1. Rb4HgP2 (R-3m): PBEsol (remark: doubtful) static dielectric constant 8.5
2. Na2Te (Fm-3m), start: r²SCAN: G0W0 from r²SCAN least direct gap by G0W0 from r2SCAN 4.01 eV, excess of the least direct gap over the band gap by G0W0 from r2SCAN 0.00 eV
3. zinc-blende boron monoarsenide, at 12 GPa: PBEsol (remark: without LO-TO splitting) highest zone-center phonon 746 cm⁻¹; vs measured: BAs (zinc blende, F-43m) at ambient pressure: highest zone-centre phonon = 698 cm⁻¹ (single crystal, 294 K, Raman spectroscopy)
4. NiHf₆Te₂ (No. 189): r2SCAN density 12.53 g/cm³, cohesive energy 5.77 eV/atom, states at Fermi level 0.439 per eV per atom